NpCaP$_{2}$ (#166) was studied in r2SCAN, where its volume equals 24.0 Å³/atom.
AlIn$_{2}$ScN$_{4}$ (#25) was studied in HSE06, where its volume equals 11.2 Å³/atom.
Within r2SCAN, Al2GeS4 (Cccm) is found to have a volume of 20.9 Å³/atom.
C18H48Si4Sn (R3) was studied in r²SCAN+rVV10, where its volume equals 9.2 Å³/atom.
When Co6LiGe6 (P6/mmm) is measured, the volume is 13.12 Å³/atom (diffraction). Within r2SCAN, Co$_{6}$LiGe$_{6}$ (#191) is found to have a volume of 12.6 Å³/atom.
Within r²SCAN+rVV10, BiSr$_{4}$Se$_{2}$I (#10) is found to have a volume of 34.5 Å³/atom.
When Lu (P63/mmc) is measured, the volume is 29.50 Å³/atom (diffraction). Within revPBE+D3, hcp Lu is found to have a volume of 27.8 Å³/atom.
Within rVV10, Bi$_{2}$ScSbSe$_{6}$ (#8) is found to have a volume of 28.3 Å³/atom.
La2Rh5SnB2 (P4/mbm) was studied in r2SCAN, where its volume equals 15.8 Å³/atom.
VNb$_{2}$Ge$_{2}$ (#127) was studied in r2SCAN, where its volume equals 16.0 Å³/atom.
Experiment gives Y2C (R-3m) a volume of 22.71 Å³/atom (diffraction). Within PBEsol, Y$_{2}$C electride (#166) is found to have a volume of 22.3 Å³/atom.
Ir$_{3}$CoTa$_{4}$Ge$_{4}$ (#6) was studied in PET-OMat-S (machine-learned potential), where its volume equals 15.4 Å³/atom.
Within r²SCAN+U+rVV10, CH10Cl3MnNO2 (P21/c) is found to have a volume of 10.9 Å³/atom.
Within r2SCAN, a randomly substituted solid solution of Cu$_{2}$Si$_{0.25}$Ge$_{0.75}$Se$_{3}$ (#9) is found to have a volume of 21.3 Å³/atom.
In experiments on Tl2S (P-3m1), the volume is 28.71 Å³/atom (diffraction). Within r2SCAN, Tl2S (P-3m1) is found to have a volume of 31.9 Å³/atom.
Within r2SCAN, a randomly substituted solid solution of ZnGe$_{0.643}$Si$_{0.357}$As$_{2}$ (#122) is found to have a volume of 22.1 Å³/atom.